Calculated properties

Na2Li2CeO4 (C2/m, monoclinic) was studied in HSE, where its computed minimum direct energy gap equals 4.37 eV and its bandgap calculated with spin–orbit coupling (SOC) equals 4.28 eV. reidite (ZrSiO4) (I41/a) was studied in r²SCAN, where its energy above the convex hull equals 69 meV/atom, its atomisation energy per atom equals 6.97 eV atom⁻¹ and its mass per unit volume equals 5.15 g/cc. Experimentally, it has a density of 5.16 g/cm³ (reidite, scheelite type). Within r²SCAN+rVV10, Sr2CoGe (R3m, rhombohedral) (+1% [0001] uniaxial strain) is found to have an atomic volume of 30.6 Å3/atom. ScRhIrSi2 (I-4m2) was studied in r²SCAN, where its ε′(633 nm) equals 1.2 and its imaginary part of the dielectric function at 633 nm equals 17. Within r²SCAN, iridium oxide (IrO2) (Pa-3, cubic) ((001) biaxial strain, ε = -3%) is found to have an atomic volume of 9.5 Å3/atom. As measured, unstrained IrO2 (P42/mnm) has a volume of 10.68 Å³/atom (diffraction). Within r²SCAN, Ba3Sc2O6 (I4/mmm, tetragonal) (absolute temperature 600 K) is found to have a lattice thermal conductivity of 2.4 W/m-K, a κL (isotopically pure) of 2.4 W/m-K, a lattice thermal conductivity including grain-boundary scattering (100 nm grains) of 2.0 W/m-K, a thermal diffusivity α (lattice only) of 1.0 mm²/s, an isochoric volumetric heat capacity of 2.36 MJ/(m³ K) and an anharmonic linewidth/frequency (heat-capacity-weighted, %) of 6.3. BaPt2S4 (P2_1/m, monoclinic) (absolute temperature 600 K) was studied in r²SCAN, where its median vg (heat carriers, lowest-κ direction) equals 1.3 km s⁻¹ and its median τph (heat carriers, lowest-κ direction) equals 14 ps. F_O in dolomite-type CaSn(BO3)2 was studied in r²SCAN with HSE06 band edges, where its zero-phonon line for hole capture in charge state -1 equals 4.22 eV, its dFC (hole capture, initial charge state -1) equals 1.45 eV, its mean energy of the phonons coupled to hole capture by a centre of charge -1 equals 64 meV, its Huang–Rhys factor (lower bound) for hole capture in the -1 charge state equals 22.5, its ΔEb (classical, nonradiative hole capture, q = -1) equals 1.33 eV and its Eem (radiative h⁺ capture, initial charge -1) equals 2.78 eV. Within LDA, K2CdCl4 (C2/m, monoclinic) is found to have a frequency of the lowest Γ-point optical mode (negative values denote imaginary frequencies) of 73.84 cm-1. A (010) film of LiFePb2O6 (about 8 Å thick (on the ordered crystal's own axes)) was studied in HSE (remark: not the ground state; doubtful), where its computed Eg equals 0.36 eV. non-crystalline Se-Sb-Ge (37 at.% Sb and 24 at.% Ge, balance Se) was studied in r²SCAN+rVV10 (remark: a learned potential made the glass), where its dens. equals 5.28 g/cc. Within r²SCAN, Hf2Ti3Bi2 (C2/m, monoclinic) is found to have a Vzz at the Hf nucleus of 13.0 ×10²¹ V/m², a Hf-site field-gradient asymmetry parameter of 0.66, a size of the Hf NMR quadrupolar coupling CQ of 1057 MHz, a frequency of the uppermost Hf NQR line of 216 MHz, a Vzz at the Bi nucleus of 23.4 ×10²¹ V/m² and a Bi-site field-gradient asymmetry parameter of 0.40. SnS2 (P21/c) was studied in r²SCAN+D3(BJ), where its atomic volume equals 27.5 Å3/atom. PbAl2Si2O8 (P-3, trigonal) was studied in HSE, where its atomic volume equals 13.9 Å3/atom. Al_Mg in Ag2MgSiS4 (I-4, tetragonal) (at the chemical potential limit most favorable to the defect) was studied in r²SCAN with HSE06 band edges (remark: further charges may be stable), where its formation energy for EF in the middle of the band gap equals 0.64 eV. F on S's site in GeS2 (P42/nmc) was studied in DD-RSH-CAM, where its (+1/0) thermodynamic transition level above the valence band edge equals 1.18 eV, its (+1/0) thermodynamic transition level below the conduction band edge equals 1.62 eV, its (0/−1) thermodynamic transition level above the valence band edge equals 1.75 eV and its (0/−1) thermodynamic transition level below the conduction band edge equals 1.05 eV. InMnVF6 (P312, trigonal) (-1.2% [11-20] uniaxial strain) was studied in MACE-MPA-0 (machine-learned potential), where its E_strained − E_unstrained equals 0.332 meV/atom and its uniaxial tensile stress (negative in compression) equals -0.479 GPa. Within HSE06+D3, layered perovskite distrontium ruthenate is found to have a unit-cell edge length a of 3.842 Å and a lattice constant c of 12.577 Å. When it is measured, a = 3.873, c = 12.745 Å (K2NiF4 type). Within HSE06 + spin-orbit coupling, electron carriers in Sr3Al2Ge2 (Immm, orthorhombic) is found to have a Seebeck coefficient at 600 K and a carrier concentration of 1e+18 cm⁻³ of -3 μV K⁻¹, a Seebeck coefficient at 600 K and a carrier concentration of 1e+19 cm⁻³ of -3 μV K⁻¹, a Seebeck coefficient at 600 K and a carrier concentration of 1e+20 cm⁻³ of -3 μV K⁻¹ and a Seebeck coefficient at 600 K and a carrier concentration of 1e+21 cm⁻³ of -1 μV K⁻¹. Ge_Ga in NbPt9Ga2 (P4/mmm, tetragonal) (1/4 substitution) was studied in r²SCAN, where its substitution energy E_sub equals 0.94 eV. CuHg2GaTeS3 (P1, triclinic) was studied in GGA-PBEsol, where its bulk modulus B equals 63 GPa. Within r²SCAN+rVV10, Ti3IrS8 (R-3m, rhombohedral) is found to have a N(EF) of 0.47 per eV per atom. Within r²SCAN, FeRh4Cu (P4/mmm, tetragonal) is found to have a Vzz at the Fe nucleus of -2.65 ×10²¹ V/m², a Fe-site field-gradient asymmetry parameter of 0.00, a Vzz at the Cu nucleus of 0.41 ×10²¹ V/m², a Cu-site field-gradient asymmetry parameter of 0.00, a size of the Cu NMR quadrupolar coupling CQ of 2.20 MHz and a frequency of the uppermost Cu NQR line of 1.10 MHz. FePt4 (R-3m) was studied in r²SCAN + spin-orbit coupling, where its μ_orb of Fe (spins ∥ c) equals 0.073 μ_B.